DFT results

r2SCAN+D3(BJ)-ATM gives Mg3HfZr2Ir3Al3 (Imm2) an average volume per atom of 16 Å³/atom.

r2SCAN gives rhombohedral Ac₃Li₂NaSb₃H₃ (No. 146) an average volume per atom of 22 Å³/atom.

r2SCAN gives triclinic Mo₅CrY₃₆O₇₂ (No. 2) an average volume per atom of 13 Å³/atom.

r2SCAN gives Sr2Pd5Pt5 (Pmmm) an average volume per atom of 19 Å³/atom.

r2SCAN predicts that kyanite (Al₂SiO₅) (-1% biaxial strain in the (001) plane) has an average volume per atom of 9 Å³/atom. Measurements on unstrained Al2SiO5 (P-1) find a volume of 9.19 Å³/atom (diffraction).

r2SCAN gives triclinic NbTiSbO₆ (No. 2) an average volume per atom of 12 Å³/atom.

r2SCAN predicts that orthorhombic MnSr₂N₃ (No. 64) has an average volume per atom of 15 Å³/atom.

r2SCAN gives L11 CuPt an average volume per atom of 14 Å³/atom.

r2SCAN gives tetragonal PdLaGe₂Si (No. 107) (-1% biaxial strain in the (100) plane) an average volume per atom of 19 Å³/atom.

r2SCAN gives trigonal RhCa₂C₂ (No. 164) an average volume per atom of 18 Å³/atom.

r2SCAN predicts that Cu2MgIn2S5 (Cm) has an average volume per atom of 22 Å³/atom.

r2SCAN+SOC gives tetragonal CuLuOS (No. 129) (at 5 GPa) an average volume per atom of 14 Å³/atom.

LDA predicts that Ga3In2P4Sb (Imm2) has an average volume per atom of 23 Å³/atom.

r2SCAN+D3 predicts that rocksalt yttrium monosulfide has an average volume per atom of 21 Å³/atom. Measurements on YS (Fm-3m) find a volume of 20.65 Å³/atom (diffraction).

PET-OMat-S (machine-learned potential) predicts that Ni2Si (Pnma) has an average volume per atom of 11 Å³/atom. Measurements on it find a volume of 10.92 Å³/atom (diffraction).

PET-MAD-S 1.6 (machine-learned potential) gives hexagonal Os₂U (No. 194) an average volume per atom of 17 Å³/atom. In the lab, Os2U (Fd-3m) shows a volume of 17.68 Å³/atom (diffraction).

r2SCAN gives trigonal Hg₂LiCs₃F₉ (No. 164) an average volume per atom of 17 Å³/atom.

PET-OMat-S (machine-learned potential) gives orthorhombic AlV₂ (No. 63) (at 6 GPa) an average volume per atom of 14 Å³/atom.

r2SCAN gives cubic IrRhMgSi (No. 216) an average volume per atom of 13 Å³/atom.

vdW-DF2 predicts that monoclinic manganese tetraboride (MnB₄) (No. 14) has an average volume per atom of 8 Å³/atom. In experiments on MnB4 (C2/m), the volume is 7.33 Å³/atom (diffraction).

OFR2 gives cubic silver tetracyanoborate (AgBC₄N₄) (No. 215) an average volume per atom of 19 Å³/atom.

r2SCAN predicts that orthorhombic Al₂BaSi₂ (No. 63) has an average volume per atom of 24 Å³/atom. As measured, Al2BaSi2 (Pnma) has a volume of 23.16 Å³/atom (298 K, diffraction).

r2SCAN predicts that CaYZn4 (Imm2) has an average volume per atom of 20 Å³/atom.

r2SCAN gives monoclinic Pd₃Mn₂Mg (No. 12) an average volume per atom of 15 Å³/atom.